DFT results

Q: What does G0W0 with spin-orbit coupling give for YIn(PO4)2 in I-4m2?
A: The calculated VBM–CBM gap is 6.42 eV.

Task: estimate the HSE06 hybrid DFT result for a Ni-on-Ir substitution (Ni(Ir)) in IrPtSn4 in P4/mmm (substituted fraction x = 1/4).
Answer: substitutional energy 0.89 eV

Task: estimate the DFT-LDA result for Y2ZrN3 in P-3m1 (under 12 GPa).
Answer: calculated VBM–CBM gap 0.00 eV

Q: What does r2SCAN meta-GGA give for Ba3MnN3 (10-10) in P63/m (top layer Ba, then N)?
A: The specific surface energy is 0.60 J/m^2.

Q: What does r2SCAN meta-GGA give for Zr4Ge3Si5 in Amm2?
A: The enthalpy of formation is -0.63 eV/atom.

Task: estimate the r2SCAN+rVV10 result for ordered Hg0.5Zn0.5Se (110) in Pna21 (top layer ZnSe, then ZnSe and, on the other side, top layer Se, then Zn).
Answer: average surface formation energy 0.41 J/m^2 and azimuthally averaged mean surface stress (tensile > 0) 0.3 N/m

Task: estimate the r2SCAN+rVV10 result for the (100) surface of Cs2NiBr5 in I4mm (15.0 Å film).
Answer: surface electron affinity (EA) 5.72 eV

Q: What does HSE06 hybrid DFT give for Ba2MgMoO6 (100) in Fm-3m (top layer O, then 2 Ba, from the bulk band edges)?
A: The surface IP is 4.89 eV.

Task: estimate the HSE06 hybrid DFT result for a C-on-O substitution (C(O)) in Bi2Pt2O7 (bismuth platinate) in Fd-3m (48f lattice site located at 0.42, 0.12, 0.12) (remark: further charges may be stable).
Answer: (0/-) acceptor level above the valence band 0.95 eV and (0/-) acceptor level below the conduction band 1.14 eV

Q: What does HSE06 hybrid DFT give for a S vacancy (V(S)) in CaY2S4 in Pnma (4c (0.03, 0.25, 0.88)) (remark: further charges may be stable)?
A: The (2+/+) double donor level above the valence band is 1.93 eV and the (2+/+) double donor level below the conduction band is 0.54 eV.

Task: estimate the r2SCAN meta-GGA result for TiRhZn2 in P21/m.
Answer: EFG tensor eigenvalue Vzz for Ti 2.27 ×10²¹ V/m², EFG asymmetry parameter η at the Ti site 0.82, magnitude of the Ti quadrupole coupling constant 13.5 MHz, highest ν_NQR(Ti) 2.69 MHz, EFG tensor eigenvalue Vzz for Rh -4.18 ×10²¹ V/m² and EFG asymmetry parameter η at the Rh site 0.46

Task: estimate the r2SCAN meta-GGA result for Ti2AuIn in P4/mmm.
Answer: volume scaling exponent of the magnetic moment 0.48 and B 127 GPa

Task: estimate the r2SCAN meta-GGA result for a dilute Ta solute in Ni2Si in Pnma (remark: it replaces Si).
Answer: solution energy referenced to the solute chemical potential at saturation 1.48 eV and misfit volume ΔV 7.4 Å³ per solute atom

Q: What does HSEsol give for Rb3Hg2Cl7 in I4/mmm?
A: The calculated VBM–CBM gap is 1.56 eV.

Task: estimate the r2SCAN meta-GGA result for Cu3AgNb4O12 in P1 (at 2.5 GPa).
Answer: lattice constant a 5.199 Å, lattice parameter b 5.596 Å, unit cell dimension c 7.717 Å, mass per unit volume 6.396 g/cm3, average nearest-neighbor distance ⟨dNN⟩ 1.935 Å and shortest O–neighbor distance in the first coordination shell 1.869 Å

Q: What does r2SCAN meta-GGA give for CuZn3W4O16 in P2?
A: The upper bound on the polarization switching barrier is 116 meV/atom, the upper limit on the depth of the polar energy well is 116 meV/atom and the energy of the nonpolar reference structure relative to the polar phase is 116 meV/atom.

Q: What does HSE06 + SOC give for holes in CdSc2S4 in Fd-3m?
A: The thermoelectric power (TEP) at 900 K with doping of 1e+18 per cubic centimetre is 723 μV K⁻¹, the thermoelectric power (TEP) at 900 K with doping of 1e+19 per cubic centimetre is 524 μV K⁻¹, the thermoelectric power (TEP) at 900 K with doping of 1e+20 per cubic centimetre is 329 μV K⁻¹ and the thermoelectric power (TEP) at 900 K with doping of 1e+21 per cubic centimetre is 148 μV K⁻¹.

Q: What does r2SCAN meta-GGA give for Sr3Mg4ON4 in R-3m?
A: The G-modulus is 73 GPa and the Young's modulus is 177 GPa.

In the lab, C4H7O2N (P21) shows a volume of 8.71 Å³/atom (295 K, diffraction).
Q: What does r2SCAN+rVV10 give for C4H7O2N in P21?
A: The volume per atom is 8.1 Å3/atom.

Task: estimate the HSE06 hybrid DFT result for CoNiP in P4/nmm (-3% biaxial strain in the (100) plane).
Answer: calculated VBM–CBM gap 0.00 eV

Task: estimate the r2SCAN+U result for Co2As2O7 (cobalt(II) pyroarsenate) in C2.
Answer: largest site-resolved magnetic moment 2.64 μ_B, magnetisation μ0M 0.00 T and min(E_non-FM) − EFM -10 meV per magnetic atom

Task: estimate the r2SCAN meta-GGA result for Y2PtAl6Ge4 in R-3m.
Answer: electronic density of states N(EF) with SO coupling 0.20 per eV per atom

Task: estimate the GFN1-xTB (tight binding) result for Pb3HgTe4 in Cmmm.
Answer: minimum optical phonon frequency ω_min at the Γ point (imaginary modes negative) 32.20 cm-1

Task: estimate the r2SCAN+rVV10 with HSE06 band edges result for a Ru-on-B substitution (Ru(B)) in h-boron nitride.
Answer: (-/2-) double acceptor level above the valence band 5.26 eV and (2-/3-) triple acceptor level above the valence band 5.44 eV